Simulation summary

Task: estimate the r²SCAN result for inverse spinel MgIn<sub>2</sub>O<sub>4</sub> [Imma, #74] (calculated at 300 K).
Answer: lattice thermal conductivity within one 100 nm grain (a) 8.7 W/(m K), lattice thermal conductivity within one 100 nm grain (b) 9.4 W/(m K) and lattice thermal conductivity within one 100 nm grain (c) 7.0 W/(m K)

Q: What does r2SCAN + spin-orbit coupling give for Mn<sub>2</sub>Ni<sub>9</sub>Ga [P4/mmm, #123]?
A: The spin magnetisation is 1.03 T.

Task: estimate the r2SCAN+rVV10 shifted to the HSE06 gap result for C<sub>12</sub>H<sub>18</sub>F<sub>4</sub>O<sub>6</sub> [P2<sub>1</sub>2<sub>1</sub>2, #18].
Answer: refractive index at long wavelengths 1.52, electronic permittivity 2.31, refractive index at 589 nm 1.53, birefringence at long wavelengths 0.020, birefringence at 589 nm 0.021 and Abbe number 74

Task: estimate the r2SCAN+rVV10 result for C<sub>14</sub>H<sub>9</sub>MnO<sub>7</sub> [P-1, #2].
Answer: energy of formation -0.41 eV per atom

Task: estimate the r2SCAN+rVV10 result for CrGeTe<sub>3</sub> [R-3, #148].
Answer: bulk modulus 30 GPa
Experiment gives it a bulk modulus of 48 GPa (298 K, Birch-Murnaghan fit with pressure derivative 4, high-pressure XRD).

Q: What does r²SCAN give for NaC<sub>2</sub>O<sub>2</sub> [P2<sub>1</sub>/c, #14]?
A: The field gradient Vzz (Na) is 0.52 ×10²¹ V/m², the field gradient's asymmetry (Na) is 0.84, the quadrupole coupling size (Na) is 1.32 MHz and the highest NQR line (Na) is 0.732 MHz.

Q: What does r²SCAN give for Y4CuGa3 [P4/mmm]?
A: The colour CIELAB (L*) is 79, the colour CIELAB (a*) is 2, the colour CIELAB (b*) is 2 and the colour CIELAB (C*) is 2.

Task: estimate the r²SCAN result for Fe<sub>2</sub>Pt<sub>6</sub>Au [C2/m, #12].
Answer: sizes of spin moments (with spin-orbit coupling, Fe) 3.47 μB, sizes of spin moments (with spin-orbit coupling, Pt) 0.26 μB and net spin moment (with spin-orbit coupling) 8.30 μB per formula unit

Q: What does r2SCAN+rVV10 give for Cs<sub>2</sub>NaVS<sub>4</sub> [P2<sub>1</sub>/m, #11]?
A: The mean electron mass is 3.50 electron masses.

Q: What does r²SCAN give for RbNpN<sub>2</sub> [C2/m, #12]?
A: The net moment is 0.50 μB per atom.

Q: What does r²SCAN give for NiPt [C2/m]?
A: The net moment is 0.63 μB per atom.
Measurements on Ni0.5Pt0.5 (alloy, Fm-3m) find a saturation moment per atom of 0.22 μB (average moment per atom).

Task: estimate the r2SCAN+U shifted to the HSE06 gap result for InAlCrF<sub>6</sub> [C2, #5].
Answer: refractive index at long wavelengths 1.54, electronic permittivity 2.38, refractive index at 589 nm 1.56, birefringence at long wavelengths 0.020, birefringence at 589 nm 0.023 and Abbe number 34

Q: What does r²SCAN give for CaCu<sub>2</sub>Si [R3m, #160]?
A: The reflectance (450 nm) is 37 %, the reflectance (550 nm) is 53 %, the reflectance (633 nm) is 58 % and the reflectance (650 nm) is 59 %.

Q: What does r2SCAN+rVV10 give for Pm-3m ThRh<sub>3</sub>(111) on top of P6<sub>3</sub>/mmc Ti<sub>2</sub>AlC(0001)?
A: The work of separation is 4.59 J/m², the shortest distance across is 2.45 Å and the contact potential is -1.15 eV.

Q: What does r2SCAN with HSE06 band edges give for Mg on Y's site in cubic Y2O3 [Ia-3] (site 24d at 0.28 0 0.25) (remark: further charges may be stable)?
A: The zero phonon line (electron capture at charge 0) is 4.32 eV, the relaxation energy (electron capture at charge 0) is 1.11 eV, the mean phonon energy (electron capture at charge 0) is 49 meV, the lower bound on the Huang Rhys factor (electron capture at charge 0) is 22.6, the classical barrier to nonradiative capture (electron capture at charge 0) is 2.32 eV and the emission peak if radiative (electron capture at charge 0) is 3.21 eV.

Q: What does HSE06 + spin-orbit coupling give for electrons in Ba<sub>6</sub>ZrS<sub>8</sub> [Fm-3m, #225]?
A: The highest power factor over relaxation time (300 K) is 11 ×10¹⁰ W/(m K² s), the highest power factor over relaxation time (600 K) is 28 ×10¹⁰ W/(m K² s) and the highest power factor over relaxation time (900 K) is 43 ×10¹⁰ W/(m K² s).

Q: What does PBEsol give for UFe4Si4 [I4/m] (biaxially strained by +3.6% in the (001) plane, cell otherwise fixed) (remark: not the ground state)?
A: The mean distance to the nearest neighbour is 2.375 Å, the shortest distance from U to its first shell of neighbours is 3.155 Å and the longest distance from U to its first shell of neighbours is 3.277 Å.

Task: estimate the r²SCAN result for GdScO<sub>3</sub> [Imma, #74].
Answer: electron density of states mass 19 m_e, effective density of conduction states at 300 K 2.1e+21 per cm³, distance to the next conduction band of its spin 0.00 eV, hole mass 1.3 m_e, hole density of states mass 1.3 m_e and effective density of valence states at 300 K 3.9e+19 per cm³

Q: What does r2SCAN+rVV10 give for NiCoSe<sub>2</sub> [P-4m2, #115]?
A: The states at the Fermi level per eV per atom of its element (Ni 3d) is 0.56, the states at the Fermi level per eV per atom of its element (Co 3d) is 1.02 and the states at the Fermi level per eV per atom of its element (Se 4p) is 0.31.

Task: estimate the r²SCAN result for HfAuGe<sub>2</sub> [P4/nmm, #129].
Answer: mean Bader basin volume (Hf) 14.3 Å³, mean Bader basin volume (Au) 18.9 Å³ and mean Bader basin volume (Ge) 19.1 Å³

Q: What does r2SCAN+rVV10 give for Rh(111) deposited on MnP-type NiSi(111) (remark: this method failed its lab check)?
A: The work of separation is 4.70 J/m², the work of adhesion (at most twice the metal's surface energy) is 4.70 J/m² and the contact angle is 40 degrees.

Q: What does r²SCAN give for D019 YAl<sub>3</sub> (10-10) (top layer Y, then Al)?
A: The surface energy is 1.14 J/m².

Q: What does r²SCAN give for LaPt [Cmcm]?
A: The mean phonon frequency (La) is 96 cm-1 and the mean phonon frequency (Pt) is 70 cm-1.

Task: estimate the r2SCAN+rVV10 with HSE06 band edges result for the sulfur vacancy in Ag<sub>3</sub>NbSe<sub>2</sub>S<sub>2</sub> [Cmm2, #35] (in the growth regime where the defect forms most readily).
Answer: formation energy with Fermi level at valence band top (charge +1) 2.51 eV, formation energy with Fermi level at valence band top (charge 0) 2.05 eV and formation energy with Fermi level at valence band top (charge -1) 4.09 eV